We ran r²SCAN+U on Mn2ScSbO6 (C2/c, No. 15) and found that its elastic shear modulus is 55 GPa and its elastic modulus (E) is 146 GPa.

We ran r²SCAN on Ag2Au3 (P4/m) and found that its N(E_F) with SOC is 0.26 per eV per atom.

We ran a dielectric-dependent hybrid with spin–orbit coupling on AgTaO3/NaTaO3 on SrTiO3(001) and found that its VBM of AgTaO3 relative to NaTaO3 is 0.914 eV, its computed band gap E_g of AgTaO3 is 3.28 eV and its computed band gap E_g of NaTaO3 is 4.45 eV.

We ran r²SCAN on LaCuW2O8 (P-1, No. 2) and found that its hole mass m_h at 8° off the b-axis is 2.9 m₀, its hole effective mass at 7 degrees from the direction perpendicular to the bc plane is 4.1 m₀ and its hole mass 9° off the ab-plane normal is 18 m₀.

When InVO4 (I41/amd, No. 141) is calculated with r²SCAN, the Froehlich coupling parameter of the electron polaron is 5.42, the polaron binding energy for electrons is 324 meV, the valence-band Fröhlich constant is 5.63 and the effective LO phonon energy ħω_LO is 55 meV.

We ran r²SCAN on Ba6PtAu2Zn (R3) and found that its n(Ba 5p) per atom summed over filled states is 6.0, its band center ε_5p − E_F of occupied Ba states is -14.40 eV, its n(Pt 5d) per atom summed over filled states is 9.5, its band center ε_5d − E_F of occupied Pt states is -2.99 eV, its n(Au 5d) per atom summed over filled states is 9.9 and its band center ε_5d − E_F of occupied Au states is -4.77 eV.

When Na4IrO5 (P-1) is calculated with r²SCAN, the m_e* at 8° from the ab-plane normal is 10 m₀, the effective electron mass at 21° to the a direction is 43 m₀ and the m_e* at 12° from b is 47 m₀.

When Rb5TaS4F2 (Amm2, No. 38) is calculated with r²SCAN+rVV10, the average Bader charge of Rb is 0.85 e, the average Bader charge of Ta is 2.09 e, the average Bader charge of S is -1.14 e and the average Bader charge of F is -0.88 e.

When Ca2SnSe4 (Cmmm) is calculated with r²SCAN+rVV10, the second-order elastic constant C44 is 20.7 GPa, the second-order elastic constant C55 is 34.5 GPa and the second-order elastic constant C66 is 19.5 GPa.

When GdYSe2F2 (P4mm, No. 99) is calculated with r²SCAN, the electron DOS effective mass is 0.51 m₀, the CB effective density of states at 300 K is 9.1e+18 cm^-3, the energy offset of the next same-spin conduction band is 0.69 eV, the hole effective mass m_p* is 0.62 m₀, the m*_DOS,h is 1.5 m₀ and the effective density of states at the valence band edge at 300 K is 4.8e+19 cm^-3.

When ScAg2O4 (I41/a, No. 88) is calculated with r²SCAN (remark: doubtful: a missing or small moment may come from starting with too little spin, or none), the density of states within about 0.4 eV of the Fermi energy is 0.505 states/eV per atom.

We ran DD-RSH-CAM on Nb vacancy in AgCu2NbSe4 (P-42m) (remark: further charges may be stable) and found that its E(+/2+) - E_VBM is 0.03 eV, its E_CBM - E(+/2+) is 2.44 eV, its E(2-/0) - E_VBM is 1.49 eV and its E_CBM - E(2-/0) is 0.98 eV.

When Th3P4-type La3Se4 is calculated with GGA-PBE, the formation enthalpy is -2.02 eV per atom. In the lab, it shows a formation enthalpy of -1.984 eV/atom (298 K).

When CaMgCo2F8 (Cmmm, No. 65) is calculated with r²SCAN+U, the average Bader charge of Ca is 1.68 e, the average Bader charge of Mg is 1.80 e, the average Bader charge of Co is 1.56 e and the average Bader charge of F is -0.82 e.

When Ag3Te2Se (Immm, No. 71) is calculated with r²SCAN, the color coordinate L* is 92, the a* value is -15, the b* is 82 and the chroma (C*_ab) is 84.

When Ag2GaBi (R-3m, No. 166) is calculated with r²SCAN, the Im ε_inter at ħω = 0.5 eV is 46, the Im ε_inter at ħω = 0.75 eV is 48, the Im ε_inter at ħω = 1 eV is 43, the Im ε_inter at ħω = 1.25 eV is 38, the Im ε_inter at ħω = 1.5 eV is 30 and the Im ε_inter at ħω = 2 eV is 16.

We ran HSE on SnSe2 (I-42d, No. 122) (uniaxial strain ∥ [110]: -1.5%) and found that its average Poisson strain is 0.325 %.

When Ce2HfNbN5 (Cmc21, No. 36) is calculated with r²SCAN, the computed energy gap including spin-orbit interaction is 0.00 eV.

When CdSeO3 (Pnma) is calculated with r²SCAN, the rms displacement of O along the a axis at 298 K is 0.108 angstrom, the O rms displacement from equilibrium along b, ⟨u_b²⟩^(1/2), at 298 K is 0.102 angstrom and the root-mean-square displacement of oxygen along the c axis at 298 K is 0.097 angstrom.

We ran r²SCAN on Ti6PdSb2 (P-62m, No. 189) and found that its Sb quadrupolar coupling constant C_Q (absolute value) is 86.0 MHz and its position of the highest-frequency peak in the antimony NQR spectrum is 25.8 MHz.

When HfVSb (I4/mmm) is calculated with r²SCAN, the Im ε_inter at ħω = 3 eV is 11 and the Im ε_inter at ħω = 5 eV is 11.

When Ti3TaIn2C2 (P3m1) is calculated with r²SCAN+DMFT at 600 K with a fixed double counting, paramagnetic, the E_g (DMFT, paramagnetic) is 0.0 eV, the DMFT quasiparticle mass enhancement m*/m_b is 1.10, the largest equal-time local moment along one axis in DMFT is 1.54 Bohr magnetons and the largest long-time local moment (z component, paramagnetic DMFT) is 0.03 Bohr magnetons.

We ran r²SCAN+rVV10 on C9H11MnN9O2 (C2/c, No. 15) and found that its B/G is 2.39, its longitudinal wave speed c_L is 3.89 km s⁻¹, its v_t is 2.01 km s⁻¹, its mean acoustic wave velocity is 2.25 km s⁻¹, its T_D is 316 K and its minimum lattice contribution to the thermal conductivity is 0.98 W/(m·K).

When Bi3TeSe3 (P21/m, No. 11) is calculated with r²SCAN+rVV10, the d_NN(Bi–Se) is 2.80 angstrom and the d_NN(Bi–Te) is 3.18 angstrom.

When Ti2WC2Si (P63mc, No. 186) is calculated with GGA-PBEsol, the lowest Γ-point phonon frequency excluding acoustic modes (imaginary reported as negative) is 69.91 1/cm, the ρ_ab (phonon-limited, 300 K) is 23.31 micro-ohm cm, the phonon-induced electrical resistivity in the c direction at 300 K is 37.80 micro-ohm cm, the total EPC strength λ is 0.444 and the electronic mean free path at T = 300 K is 7.685 nm.

When Cu2ZnTiS4 (I-42m, No. 121) is calculated with r²SCAN (remark: signs depend on the cell's orientation), the EO coefficient r41 is 3.76 pm/V and the EO coefficient r63 is 3.41 pm/V.

We ran r²SCAN on the LaCO (001) surface (C2/m, No. 12) (outermost layer O, subsurface La) and found that its surface relaxation Δz of the outer O atoms (relative to the slab center, outward positive) is -0.11 angstrom.

When TiVN2 (R-3m, No. 166) is calculated with PBEsol+DMFT at 600 K with a fixed double counting, paramagnetic, the E_g (DMFT, paramagnetic) is 0.0 eV, the DMFT quasiparticle mass enhancement m*/m_b is 1.63, the coefficient of the T-linear electronic heat capacity per formula unit in DMFT is 8.6 mJ/(mol K²), the largest equal-time local moment along one axis in DMFT is 1.87 Bohr magnetons and the largest long-time local moment (z component, paramagnetic DMFT) is 0.60 Bohr magnetons.

When Ti4RhIr (P4/mmm, No. 123) is calculated with r²SCAN, the Im ε_inter at ħω = 0.5 eV is 45, the Im ε_inter at ħω = 0.75 eV is 48, the Im ε_inter at ħω = 1 eV is 46, the Im ε_inter at ħω = 1.25 eV is 35, the Im ε_inter at ħω = 1.5 eV is 29 and the Im ε_inter at ħω = 2 eV is 34.

When Cs2Li4Br5Cl (I-42m, No. 121) (under an applied pressure of 1.5 GPa) is calculated with AM05, the computed bandgap energy is 4.88 eV.

We ran r²SCAN on a (110)-oriented surface of andalusite (Al2SiO5) (outermost layer 2 O, subsurface half a layer of Al2Si2O2 and O, from the bulk band edges) and found that its surface ionization potential is 9.57 eV.

We ran r²SCAN on Sr2Rh3Ge5 (Ibam, No. 72) and found that its Im ε_inter at ħω = 3 eV is 9.9 and its Im ε_inter at ħω = 5 eV is 8.4.